With r2SCAN+U, we obtain for Re2NiSr4O12 (R-3m, #166) a magnetisation μ0M of 0.099 T.
With r²SCAN, we obtain for melt-quenched amorphous Ni58Fe25Al9Zr8 (remark: a learned potential made the glass) a density of 7.868 g cm⁻³, a mean number of nearest neighbours of 12.3, a mean bond distance of 2.579 angstrom and a formation energy per atom of -0.135 eV atom⁻¹.
With r²SCAN, we obtain for Y2CuAu3Al4 (P-4m2) a cell volume per atom of 18.9 Å³/atom.
Calculations on RhMgY (Pnma, #62) with r²SCAN yield an E_f of -0.66 eV atom⁻¹.
Calculations on conduction-band electrons in Ba4Te3Se (Cmmm, #65) with HSE06+SOC yield a thermopower at 600 K for a doping level of 1e+18 cm⁻³ of -578 μV/K, a thermopower at 600 K for a doping level of 1e+19 cm⁻³ of -380 μV/K, a thermopower at 600 K for a doping level of 1e+20 cm⁻³ of -192 μV/K and a thermopower at 600 K for a doping level of 1e+21 cm⁻³ of -60 μV/K.
With r2SCAN+rVV10, we obtain for the (110) CuC5N2H5I surface (P-1, #2) (I termination above H, from the bulk band edges) a surface ionization energy of 5.02 eV.
Calculations on CrGa2ScSe6 (P2_1/m, #11) with PET-OMat, harmonic, on a structure that the potential relaxed and DFT didn't yield a MLIP-predicted lowest ω_opt(Γ) (< 0 if imaginary) of 24 1/cm, a highest Γ-point phonon frequency without LO-TO splitting (machine-learning potential) of 286 1/cm, a lowest phonon frequency at cell-doubling wavevectors from a machine-learning potential (negative if imaginary) of 22 1/cm, a largest imaginary phonon frequency from a machine-learning potential (given as negative, 0 if none) of 0 1/cm, a maximum phonon frequency (machine-learning potential) of 291 1/cm and a mean phonon frequency ⟨ω⟩ (MLIP) of 156 1/cm.
Calculations on SrBiBF10 (P2_1/c, #14) with r²SCAN yield a 2p orbital population per F atom (occupied states) of 5.6 and a centroid of the occupied F 2p PDOS (E_VBM = 0) of -1.57 eV.
Calculations on Ta2CN (P-3m1, #164) with LDA yield a cell volume per atom of 10.9 Å³/atom.
Calculations on SmTe3 (Cmcm, #63) with r2SCAN+rVV10 yield a total DOS at the Fermi energy calculated with SOC of 0.24 per eV per atom.
Calculations on AlCuSSe (Cc, #9) with r²SCAN yield a reciprocal of the direction-averaged inverse hole effective mass of 0.604 m_e and a maximum phonon frequency at Γ (simulation cell) of 430.0 1/cm.
Calculations on CsSmSiS4 (P212121) with r²SCAN (remark: signs depend on the cell's orientation) yield a SHG coefficient d14 of -0.70 pm/V.
With a dielectric-dependent hybrid+SOC, we obtain for the Ba0.5Pb0.5HfO3–SrSnO3 heterointerface, coherently strained to (001)-oriented SrSnO3 a valence-band offset (first layer minus the second layer) of 1.079 eV, a theoretical band gap of the first layer of 3.984 eV and a theoretical band gap of the second layer of 4.281 eV.
Calculations on the P-vacancy pair (P_Ge–Vac_Ge) in α-quartz GeO2 (P3_121, #152) with r²SCAN (remark: the host may rearrange around P_Ge–v_Ge(0); P_Ge–v_Ge can rearrange into a lower defect) yield a (0/-) defect level above the top of the valence band of 2.32 eV.
With r²SCAN, we obtain for Sn4Zn (I4/mmm, #139) a CIELAB lightness L* of 95, an a* of 0.00, a b* coordinate in CIELAB colour space of 4 and a chroma C* of 4.
With r²SCAN, we obtain for Hf2ZnSb3 (P-4m2) a total DOS at the Fermi energy calculated with SOC of 0.47 per eV per atom.
Calculations on V2Sr2O7 (C2/m, #12) with CHGNet 0.3.0 (machine-learned potential) yield an arithmetic mean of the Voigt and Reuss shear moduli of 17.62 GPa, an E_Hill of 47.57 GPa, a Poisson's ratio (Voigt–Reuss–Hill average) of 0.350, a polycrystalline longitudinal elastic wave velocity vl of 4.740 km/s, a transverse wave speed cT in a polycrystalline solid of 2.278 km/s and a θD from the mean sound velocity of 294.9 K.
Calculations on PbGaIO6 (P312, #149) with SevenNet-l3i5 (machine-learned potential) yield an E_f of -1.00 eV atom⁻¹.
Calculations on substitutional Cr on the Zr site in Th3P4-type Zr3N4 with r2SCAN with HSE06 band edges yield a ZPL energy for electron capture by the 0 charge state of 1.00 eV, a Franck–Condon shift for electron capture at charge 0 of 0.48 eV, an avg. phonon energy (e⁻ capture at q = 0) of 57 meV, a lower bound on the electron–phonon coupling strength (Huang–Rhys S) for electron capture at defect charge 0 of 8.3, a classical CC-diagram barrier to nonradiative electron trapping by a defect of charge 0 of 0.14 eV and a PL peak position for radiative electron capture by the 0 charge state of 0.52 eV.
With GGA-PBEsol, we obtain for Mg7CuO8 (R-3m) a cell volume per atom of 9.3 Å³/atom.
With r²SCAN, we obtain for Ga2Mg3S6 (R3, #146) a bulk modulus of 42 GPa.
Calculations on GdNbO4 (I41/a) with r²SCAN yield a Néel temperature of 2.1 K, a mean-field transition temperature TMF of 3.2 K, a θCW of -3.2 K, an energy span of the magnon dispersion of 0.23 meV, a maximum spin wave speed c_max of 0.097 km/s and a slowest magnon speed of 0.07 km/s. Experimentally, GdNbO4 (C2/c) has a Néel temperature of 1.67 K.
With BEEF-vdW, we obtain for MgO (Fm-3m) an elastic modulus C33 of 264 GPa, an elastic modulus C44 of 144 GPa and an elastic modulus C66 of 144 GPa. As measured, it has a C44 of 148 GPa (single crystal, 293 K, ultrasonic).
Calculations on Na4SiO4 (P-1) with a fit to the RPA's screening (on r2SCAN's bands) yield a screening parameter of 1.32 Å⁻¹.
With r2SCAN+U, we obtain for V2Al2O7 (C2/c, #15) an elastic stiffness C44 of 38.1 GPa, an elastic stiffness C55 of 62.0 GPa, an elastic stiffness C66 of 81.8 GPa, an elastic stiffness C15 of 21.3 GPa, an elastic stiffness C25 of 12.0 GPa and an elastic stiffness C35 of -1.2 GPa.
Calculations on CdSe (P6_3/mmc, #194) (NiAs-type starting geometry) with r2SCAN+D3(BJ) yield an elastic modulus C33 of 127.5 GPa, an elastic modulus C44 of 8.75 GPa, a Poisson's ratio (Voigt–Reuss–Hill average) of 0.399, a polycrystalline longitudinal elastic wave velocity vl of 3.692 km/s, a transverse wave speed cT in a polycrystalline solid of 1.512 km/s and a θD from the mean sound velocity of 179.4 K. Experimentally, CdSe (P63mc) has a Poisson's ratio of 0.38 (polycrystal, 295 K, from pulse-echo speeds of sound), a longitudinal speed of sound of 3.86 km/s (single crystal, 300 K, piezoelectrically active mode), a transverse speed of sound of 1.54 km/s (single crystal, 300 K, piezoelectrically active shear mode) and a Debye temperature of 181 K.
Calculations on B11 AuTi with GGA-PBEsol yield a near-Fermi-level density of states (DOS, window half-width ≈ 0.2 eV) of 0.517 states/eV per atom, a Fermi velocity averaged over the Fermi surface of 4.131 10⁵ m/s, an arithmetic mean of the Voigt and Reuss shear moduli of 71.74 GPa, an E_Hill of 187.6 GPa, a Poisson's ratio (Voigt–Reuss–Hill average) of 0.307 and a polycrystalline longitudinal elastic wave velocity vl of 4.559 km/s.
With r²SCAN, we obtain for BaB4Se7 (Pmn2_1, #31) a formation energy relative to the convex hull of 21 meV per atom, a crystal binding energy relative to isolated atoms of 4.28 eV atom⁻¹ and a density of 5.10 g cm⁻³.
With Boltzmann equation in r2SCAN, with Cd's mass set to 65.4, we obtain for CdAsP (Pna2_1, #33) (temperature: 300, mass of: Cd, mass: 65.4) a directionally averaged κL at 300 K from the r2SCAN phonon BTE with one element's mass altered of 8.28 W/mK, a r2SCAN Boltzmann-transport lattice thermal conductivity κl along the best-conducting direction at 300 K after mass substitution on one element of 8.85 W/mK, a lattice thermal conductivity along the least conductive direction at 300 K (BTE, r2SCAN, one element's atomic mass modified) of 7.65 W/mK, a ratio of κph along the most conductive direction to that along the least conductive at 300 K with one element assigned a different mass (Boltzmann transport, r²SCAN meta-GGA) of 1.16, a mean phonon thermal conductivity of the isotopically pure crystal at 300 K from the Boltzmann transport equation in r2SCAN, with the mass of one element altered of 8.34 W/mK and a r²SCAN BTE mode-averaged phonon linewidth normalized by frequency at 300 K with mass substitution on one element of 1.09 %.
Calculations on In5AlN6 (R3) with GGA-PBEsol yield an E_f of -0.22 eV atom⁻¹.
Calculations on Pmmn Cu3Sn(001) on I4/mmm Bi2O2Se(112) with r2SCAN+rVV10 yield a shortest interfacial contact distance of 2.33 angstrom.
With r²SCAN, we obtain for Np2PH2Se (P-3m1, #164) an E_f of -1.23 eV atom⁻¹.